Computed values

[DFT (r2SCAN)] FeRhPdZn (No. 216): a-axis length = 6.011 angstrom
[DFT (r2SCAN)] MgAuP (No. 194): a-axis length = 4.167 angstrom, lattice parameter c = 7.252 angstrom, ρ = 7.681 g/cm^3, average nearest-neighbour interatomic distance = 2.608 angstrom
[DFT (r2SCAN)] V3Mo2 (R-3m): a-axis length = 4.240 angstrom, lattice parameter c = 13.60 angstrom, ρ = 8.109 g/cm^3, average nearest-neighbour interatomic distance = 2.595 angstrom, d_min(V–first shell) = 2.589 angstrom, maximum first-shell bond length around vanadium = 3.052 angstrom
[DFT (r2SCAN)] B3P2Sb (No. 44): a-axis length = 3.361 angstrom, b = 10.09 angstrom, lattice parameter c = 4.782 angstrom, ρ = 4.425 g/cm^3, average nearest-neighbour interatomic distance = 2.000 angstrom, d_min(B–first shell) = 1.954 angstrom
[DFT-PBEsol] MnNi5Fe2 (No. 139), ε_biax = -2% in the (001) plane: a-axis length = 3.438 angstrom, lattice parameter c = 14.36 angstrom, ρ = 9.002 g/cm^3, average nearest-neighbour interatomic distance = 2.431 angstrom, d_min(Ni–first shell) = 2.431 angstrom, maximum first-shell bond length around nickel = 2.497 angstrom
[DFT (r2SCAN)] Hf4ZrSnN8 (No. 38): a-axis length = 10.52 angstrom, b = 3.101 angstrom, lattice parameter c = 10.31 angstrom, ρ = 10.23 g/cm^3, average nearest-neighbour interatomic distance = 2.149 angstrom, d_min(Sn–first shell) = 2.145 angstrom
[DFT (r2SCAN)] SrAl4O7 (No. 15), Br(O) (site 1 of 4), substituted fraction x = 1/28: a-axis length = 13.21 angstrom, b = 9.140 angstrom, lattice parameter c = 5.600 angstrom, mean distance between the dopant and its 2 nearest neighbours = 2.579 angstrom, change in average atomic volume = 3.856 %
[DFT-PBEsol] BaCo2Ge (P63/mmc), at 1.5 GPa: a-axis length = 4.091 angstrom, lattice parameter c = 10.87 angstrom, ρ = 6.909 g/cm^3, average nearest-neighbour interatomic distance = 2.510 angstrom, d_min(Co–first shell) = 2.371 angstrom, maximum first-shell bond length around cobalt = 2.399 angstrom
[DFT (r2SCAN)] Hf6VAs2 (P31m), Nb substituting for Hf (12-fold site), 1 in 18: a-axis length = 7.369 angstrom, lattice parameter c = 3.668 angstrom, mean distance between the dopant and its 12 nearest neighbours = 2.986 angstrom, change in average atomic volume = -0.534 %
[hybrid DFT (HSE06)] SnSiO4 (I-4), +1.5% biaxial strain in the (001) plane: a-axis length = 5.395 angstrom, lattice parameter c = 7.743 angstrom, ρ = 3.106 g/cm^3, average nearest-neighbour interatomic distance = 1.672 angstrom, d_min(O–first shell) = 1.621 angstrom, maximum first-shell bond length around oxygen = 1.621 angstrom
[HSE06+D3] C5H9NO6S (No. 2), -1.5% uniaxial deformation along [001]: a-axis length = 5.666 angstrom, b = 8.931 angstrom, lattice parameter c = 9.476 angstrom, ρ = 1.651 g/cm^3, average nearest-neighbour interatomic distance = 1.135 angstrom, d_min(H–first shell) = 1.016 angstrom [lab value: C5H9NO6S (P-1): a = 5.666, b = 9.015, c = 9.775 Å (295 K, X-ray diffraction, on the paper's own axes)]
[DFT-PBEsol] MnBAsO (No. 26): a-axis length = 3.020 angstrom, b = 8.044 angstrom, lattice parameter c = 4.363 angstrom, ρ = 4.909 g/cm^3, average nearest-neighbour interatomic distance = 1.852 angstrom, d_min(B–first shell) = 1.377 angstrom
[HSE06+D3] C3H3BrN2O3 (No. 11), at 2 GPa: a-axis length = 6.465 angstrom, b = 6.004 angstrom, lattice parameter c = 6.914 angstrom, ρ = 2.511 g/cm^3, average nearest-neighbour interatomic distance = 1.268 angstrom, d_min(Br–first shell) = 1.826 angstrom
[DFT-PBEsol] spinel FeCr2S4 (Fd-3m): a-axis length = 9.695 angstrom [lab value: a = 9.966 Å (daubreeite, spinel type, 298 K, X-ray diffraction)]
[DFT (r2SCAN)] CdIn2Se4 (No. 141), Sn(In), substituted fraction x = 1/8: a-axis length = 8.103 angstrom, lattice parameter c = 11.49 angstrom, mean distance between the dopant and its 6 nearest neighbours = 2.815 angstrom, change in average atomic volume = 0.758 %
[rev-vdW-DF2] AsFCl2 (No. 8), at 4 GPa: a-axis length = 5.633 angstrom, b = 9.998 angstrom, lattice parameter c = 3.819 angstrom, ρ = 3.362 g/cm^3, average nearest-neighbour interatomic distance = 2.055 angstrom, d_min(Cl–first shell) = 2.271 angstrom
[DFT (r2SCAN)] CsClF6 (R-3m), -2% uniaxial strain along [11-20] (remark: doubtful: two programs disagree under PBEsol): a-axis length = 5.730 angstrom, lattice parameter c = 15.24 angstrom
[DFT (r2SCAN)] Cd2Hg8Se3STe6 (Pm): a-axis length = 7.841 angstrom, b = 4.527 angstrom, lattice parameter c = 18.62 angstrom, ρ = 7.268 g/cm^3, average nearest-neighbour interatomic distance = 2.732 angstrom, lattice parameter β (conventional cell) = 98.05 °
[DFT (r2SCAN)] Ca2Pd3AuAl4 (No. 115): a-axis length = 4.387 angstrom, lattice parameter c = 10.01 angstrom
[DFT (r2SCAN)] SrLa2P2N6 (No. 2): a-axis length = 5.833 angstrom, b = 6.015 angstrom, lattice parameter c = 6.033 angstrom
[hybrid DFT (HSE06)] Ca6TiO8 (No. 225): a-axis length = 9.435 angstrom
[DFT-PBEsol] PuNi5 (No. 191): a-axis length = 4.795 angstrom, lattice parameter c = 3.897 angstrom, ρ = 11.50 g/cm^3, average nearest-neighbour interatomic distance = 2.453 angstrom [lab value: a = 4.87, c = 3.97 Å (CaZn5 type), density = 10.8 g/cm³ (CaZn5 type, X-ray)]
[DFT (r2SCAN)] Ti4CuNi (No. 123): a-axis length = 2.962 angstrom, lattice parameter c = 10.14 angstrom, ρ = 5.852 g/cm^3, average nearest-neighbour interatomic distance = 2.645 angstrom, d_min(Ni–first shell) = 2.599 angstrom, maximum first-shell bond length around nickel = 2.599 angstrom
[DFT (r2SCAN)] Sc6Ag5Bi (C2/m): a-axis length = 8.449 angstrom, b = 14.79 angstrom, lattice parameter c = 4.887 angstrom
[DFT (r2SCAN)] Si5C3 (No. 121): a-axis length = 4.648 angstrom, lattice parameter c = 9.210 angstrom
[r²SCAN+rVV10] TiSn2PtS8 (No. 8): a-axis length = 23.68 angstrom, b = 3.575 angstrom, lattice parameter c = 6.232 angstrom, ρ = 4.800 g/cm^3, average nearest-neighbour interatomic distance = 2.450 angstrom, lattice parameter β (conventional cell) = 104.9 °
[DFT (r2SCAN)] anti-CdI2-type Ti2O: a-axis length = 2.957 angstrom, lattice parameter c = 4.820 angstrom, ρ = 5.083 g/cm^3, average nearest-neighbour interatomic distance = 2.145 angstrom, d_min(O–first shell) = 2.145 angstrom, maximum first-shell bond length around oxygen = 2.145 angstrom [lab value: a = 2.96 Å (anti-CdI2 type, 298 K), density = 5 g/cm³ (hexagonal, X-ray density)]
[DFT (r2SCAN)] BaMgO2 (P4/nmm): a-axis length = 3.931 angstrom, lattice parameter c = 7.791 angstrom, ρ = 5.341 g/cm^3, average nearest-neighbour interatomic distance = 2.187 angstrom
[r²SCAN+D3(BJ)] CSe2 (No. 64), at 0.5 GPa: a-axis length = 6.439 angstrom, b = 5.716 angstrom, lattice parameter c = 8.880 angstrom, ρ = 3.454 g/cm^3, average nearest-neighbour interatomic distance = 1.692 angstrom, average distance from the Se site to the atoms in its nearest-neighbour shell = 1.692 angstrom
[DFT (LDA)] CaB3O3(OH)5·4H2O (P21/c): a-axis length = 7.988 angstrom, b = 11.686 angstrom, lattice parameter c = 10.240 angstrom, β angle = 114.84 °
[DFT-PBEsol] L12-ordered CoPt3, Ti(Co), 25% Ti doping: a-axis length = 3.850 angstrom, mean distance between the dopant and its 12 nearest neighbours = 2.727 angstrom, change in average atomic volume = 1.506 %
[HSE06+D3] orthopyroxene-type MnGeO3 (remark: D3 may have made this false): a-axis length = 5.436 angstrom, b = 19.200 angstrom, lattice parameter c = 9.184 angstrom [lab value: a = 5.437, b = 19.245, c = 9.228 Å (diffraction, on the paper's own axes)]